{"compound": "Na (elemental sodium)", "space_group": "#229", "system": "under 8 GPa pressure", "observed": "Na (Im-3m) at ambient pressure: density 1 g/cm³ (293 K); Na (bcc, Im-3m) at ambient pressure: a = 4.225 Å (0 K)", "method": "PBEsol", "unit-cell edge length a [Å]": 3.598, "volumetric mass density [g/cc]": 1.639, "mean nearest-neighbour (NN) spacing [Å]": 3.116, "shortest center-to-vertex distance in the Na coordination polyhedron [Å]": 3.116, "distance from sodium to the furthest atom in its first coordination sphere [Å]": 3.116, "volume change [%]": -36.02}
{"compound": "nickeline (nickel monoarsenide)", "system": "-1% (11-20) biaxial strain", "observed": "unstrained NiAs (nickeline, P63/mmc): a = 3.602, c = 5.009 Å, density 7.78 g/cm³ (from specific gravity)", "method": "PBEsol", "unit-cell edge length a [Å]": 3.583, "lattice parameter c [Å]": 4.892, "volumetric mass density [g/cc]": 8.076, "mean nearest-neighbour (NN) spacing [Å]": 2.408, "shortest center-to-vertex distance in the Ni coordination polyhedron [Å]": 2.408, "distance from nickel to the furthest atom in its first coordination sphere [Å]": 2.446}
{"compound": "wurtzite zinc monosulfide", "space_group": "#186", "system": "-0.5% axial strain in the [0001] direction", "observed": "unstrained ZnS (wurtzite 2H, P63mc): density 4.09 g/cm³ (X-ray density); unstrained ZnS (wurtzite, P63mc): a = 3.84, c = 6.28 Å", "method": "PBE", "unit-cell edge length a [Å]": 3.851, "lattice parameter c [Å]": 6.276, "volumetric mass density [g/cc]": 4.015, "mean nearest-neighbour (NN) spacing [Å]": 2.356, "shortest center-to-vertex distance in the Zn coordination polyhedron [Å]": 2.356, "distance from zinc to the furthest atom in its first coordination sphere [Å]": 2.357}
{"compound": "O3-NaO2Rh", "observed": "a = 3.097, c = 15.527 Å (diffraction)", "method": "PBEsol", "unit-cell edge length a [Å]": 3.122, "lattice parameter c [Å]": 15.23, "volumetric mass density [g/cc]": 6.118, "mean nearest-neighbour (NN) spacing [Å]": 2.138, "average distance from Na to its 6 nearest neighbors [Å]": 2.372}
{"compound": "GaP (gallium monophosphide)", "system": "-1% (111) biaxial strain", "observed": "unstrained GaP (zinc blende, F-43m): density 4.138 g/cm³; unstrained GaP (zincblende, F-43m): a = 5.44 Å (298 K)", "method": "PBEsol", "unit-cell edge length a [Å]": 5.410, "volumetric mass density [g/cc]": 4.225, "mean nearest-neighbour (NN) spacing [Å]": 2.340, "shortest center-to-vertex distance in the Ga coordination polyhedron [Å]": 2.340, "distance from gallium to the furthest atom in its first coordination sphere [Å]": 2.352, "(111) out-of-plane strain [%]": 0.433}
{"compound": "Pd", "space_group": "Fm-3m", "observed": "a = 3.89 Å (fcc), density 11.99 g/cm³ (fcc, 293 K)", "method": "PBEsol", "unit-cell edge length a [Å]": 3.876, "volumetric mass density [g/cc]": 12.14, "mean nearest-neighbour (NN) spacing [Å]": 2.741}
{"compound": "GaN (gallium mononitride)", "system": "under 9 GPa pressure", "observed": "GaN (2H, P63mc) at ambient pressure: a = 3.19, c = 5.18 Å; GaN (wurtzite, P63mc) at ambient pressure: density 6.15 g/cm³ (300 K)", "method": "PBEsol", "unit-cell edge length a [Å]": 3.137, "lattice parameter c [Å]": 5.113, "volumetric mass density [g/cc]": 6.380, "mean nearest-neighbour (NN) spacing [Å]": 1.918, "shortest center-to-vertex distance in the N coordination polyhedron [Å]": 1.918, "distance from nitrogen to the furthest atom in its first coordination sphere [Å]": 1.925}
{"compound": "monoclinic zirconium(IV) oxide", "observed": "a = 5.147, b = 5.204, c = 5.313 Å (X-ray powder diffraction, on the paper's own axes), density 5.73 g/cm³ (monoclinic, free from Hf)", "method": "PBEsol", "unit-cell edge length a [Å]": 5.131, "cell length b [Å]": 5.215, "lattice parameter c [Å]": 5.297, "volumetric mass density [g/cc]": 5.856, "mean nearest-neighbour (NN) spacing [Å]": 2.084, "cell angle beta (conventional cell) [°]": 99.58}
{"compound": "LiAlS2 (lithium aluminum disulfide)", "space_group": "#160", "system": "Mg substitutional on Al, 1-in-7 replacement", "method": "PBEsol", "unit-cell edge length a [Å]": 3.743, "lattice parameter c [Å]": 19.49, "doped-site bond distance d_avg, averaged over the 4 nearest neighbours [Å]": 2.475, "relative change in volume per atom [%]": 1.228}
{"compound": "As2In3P", "space_group": "#119", "system": "biaxially strained by -1.5% in the (001) plane", "method": "PBEsol", "unit-cell edge length a [Å]": 4.198, "lattice parameter c [Å]": 18.25}
{"compound": "rock-salt SrTe", "space_group": "Fm-3m", "observed": "a = 6.66 Å (cF8), density 4.83 g/cm³ (rock-salt)", "method": "PBEsol", "unit-cell edge length a [Å]": 6.614, "volumetric mass density [g/cc]": 4.940, "mean nearest-neighbour (NN) spacing [Å]": 3.307, "average distance from Te to its 6 nearest neighbors [Å]": 3.307}
{"compound": "rutile germanium(IV) oxide", "system": "+1.5% (001) biaxial strain", "observed": "unstrained GeO2 (rutile, P42/mnm): a = 4.403, c = 2.866 Å; unstrained GeO2 (tetragonal, P42/mnm): density 6.24 g/cm³", "method": "PBEsol", "unit-cell edge length a [Å]": 4.488, "lattice parameter c [Å]": 2.858, "volumetric mass density [g/cc]": 6.037, "mean nearest-neighbour (NN) spacing [Å]": 1.880, "shortest center-to-vertex distance in the Ge coordination polyhedron [Å]": 1.880, "distance from germanium to the furthest atom in its first coordination sphere [Å]": 1.952}
{"compound": "Nb4Se8V", "space_group": "#194", "observed": "c = 12.66 Å (Co1/4NbSe2 type, powder)", "method": "PBEsol", "unit-cell edge length a [Å]": 6.862, "lattice parameter c [Å]": 12.57}
{"compound": "NbMo3", "space_group": "Cmmm", "method": "PBEsol", "unit-cell edge length a [Å]": 3.155, "cell length b [Å]": 4.482, "lattice parameter c [Å]": 8.945, "volumetric mass density [g/cc]": 9.997, "mean nearest-neighbour (NN) spacing [Å]": 2.702}
{"compound": "Al3Pt2", "space_group": "#164", "system": "+0.5% axial strain in the [0001] direction", "observed": "unstrained Al3Pt2 (hexagonal, P-3m1): a = 4.209 Å; unstrained Al3Pt2 (phase not stated): density 9.862 g/cm³ (phase stable below 1794 K, X-ray)", "method": "PBEsol", "unit-cell edge length a [Å]": 4.197, "lattice parameter c [Å]": 5.213, "volumetric mass density [g/cc]": 9.835, "mean nearest-neighbour (NN) spacing [Å]": 2.522, "shortest center-to-vertex distance in the Pt coordination polyhedron [Å]": 2.509, "distance from platinum to the furthest atom in its first coordination sphere [Å]": 2.973}
{"compound": "hexagonal palladium monotelluride", "system": "-3.6% axial strain in the [0001] direction", "observed": "unstrained PdTe (NiAs type, P63/mmc): a = 4.152, c = 5.672 Å (298 K); unstrained PdTe (kotulskite, nickeline type, P63/mmc): density 9.18 g/cm³", "method": "PBEsol", "unit-cell edge length a [Å]": 4.209, "lattice parameter c [Å]": 5.411, "volumetric mass density [g/cc]": 9.363, "mean nearest-neighbour (NN) spacing [Å]": 2.743, "shortest center-to-vertex distance in the Te coordination polyhedron [Å]": 2.781, "distance from tellurium to the furthest atom in its first coordination sphere [Å]": 2.781}